Simulation summary

According to PET-OMat-S+D3(BJ) (machine-learned potential), C$_4$H$_9$PO$_4$Se [Pc] (under 2 GPa) has a cell volume per atom of 9.9 Å³/atom.

At the r2SCAN+U level, monoclinic nickel(II) arsenate shows a cell volume per atom of 10.8 Å³/atom. Experiment gives it a volume of 10.79 Å³/atom (diffraction).

At the HSE06 level, Co$_5$Hf [F$\bar{4}$3m] shows a cell volume per atom of 13.2 Å³/atom.

At the r2SCAN+SOC level, Cd$_5$LiPd$_2$ [Cmmm] shows a cell volume per atom of 17.8 Å³/atom.

According to rVV10, C$_2$F$_2$O$_4$Xe [C2/m] (under 1 GPa) has a cell volume per atom of 15.7 Å³/atom.

According to r2SCAN+D3(BJ), BaO$_6$SSe [R3] has a cell volume per atom of 21.5 Å³/atom.

According to r2SCAN+U, Cu$_2$NiO$_6$Si [R3] has a cell volume per atom of 9.0 Å³/atom.

At the LDA level, niobium monoselenide (NbSe) [P6$_3$/mmc] shows a cell volume per atom of 16.9 Å³/atom.

According to SevenNet-l3i5 (machine-learned potential), In2Ga2SeTe3 [R3m] (-2.4% biaxial strain in the (0001) plane) has a cell volume per atom of 27.0 Å³/atom.

At the PET-MAD-S 1.6 (machine-learned potential) level, Ga2B2As3Sb [P3m1] (-1% biaxial strain in the (10-10) plane) shows a cell volume per atom of 19.0 Å³/atom.

According to r2SCAN, C$_6$Co$_3$ThY$_5$ [Imm2] has a cell volume per atom of 16.2 Å³/atom.

At the LDA level, Mg$_5$Sr [P6/mmm] shows a cell volume per atom of 26.0 Å³/atom.

At the r2SCAN+rVV10 level, CsK$_2$Sc$_9$Te$_{12}$ [P$\bar{3}$1m] shows a cell volume per atom of 29.5 Å³/atom.

According to PBEsol, wurtzite SiGe [P63mc] (at 1.5 GPa) has a cell volume per atom of 20.8 Å³/atom.

According to r2SCAN, Ag$_4$Ba$_2$SbSn$_3$ [P$\bar{4}$m2] has a cell volume per atom of 27.1 Å³/atom.

According to r2SCAN, ScRh2CoB [P4/mmm] has a cell volume per atom of 13.1 Å³/atom.

According to r2SCAN, D03 AlCu$_3$ has a cell volume per atom of 12.1 Å³/atom.

At the r2SCAN+D3(BJ)+SOC level, BaSrZn4 [Imm2] shows a cell volume per atom of 23.9 Å³/atom.

According to PET-OMat-S (machine-learned potential), galena (lead(II) sulfide) has a cell volume per atom of 27.0 Å³/atom. As measured, PbS (Fm-3m) has a volume of 25.91 Å³/atom (150 K, diffraction).

According to r2SCAN, BiO$_5$Rh$_2$ [Cmcm] has a cell volume per atom of 12.1 Å³/atom.

At the PBEsol level, CuMn2InS4 [I-42m] shows a cell volume per atom of 20.0 Å³/atom.

At the r2SCAN level, ordered Ba$_{0.5}$Sr$_{0.5}$BF$_5$ [Imm2] shows a cell volume per atom of 12.9 Å³/atom.

At the PET-OMat-S (machine-learned potential) level, GaP$_2$Zr$_6$ [P$\bar{6}$2m] (-1.5% (0001) biaxial strain) shows a cell volume per atom of 19.1 Å³/atom.

According to PET-MAD-S 1.6+D3(BJ) (machine-learned potential), NOTa [I4$_1$md] has a cell volume per atom of 12.8 Å³/atom. Measurements on NOTa (P21/c) find a volume of 10.76 Å³/atom (diffraction).

According to PBEsol, BaCdPt [P4/nmm] (+2.4% (001) biaxial strain) has a cell volume per atom of 26.8 Å³/atom.

At the r2SCAN level, B$_2$CrV [C2/m] (superlattice with a 2 + 2 repeat) shows a cell volume per atom of 8.6 Å³/atom.

According to r2SCAN, AuFe$_5$Mn$_2$N$_7$ [R3m] has a cell volume per atom of 9.9 Å³/atom.

At the r2SCAN level, In2GaBNP3 [P1] shows a cell volume per atom of 17.5 Å³/atom.

According to rev-vdW-DF2, HfS$_4$Se$_2$Sn$_2$ [C2/m] has a cell volume per atom of 23.9 Å³/atom.

According to r2SCAN, GePd$_3$ [Cmcm] has a cell volume per atom of 15.0 Å³/atom.

At the HSE06 level, BiI$_6$InK$_2$ [R3] shows a cell volume per atom of 48.2 Å³/atom.

At the SOGGA level, Al$_4$GdY [F$\bar{4}$3m] shows a cell volume per atom of 19.8 Å³/atom.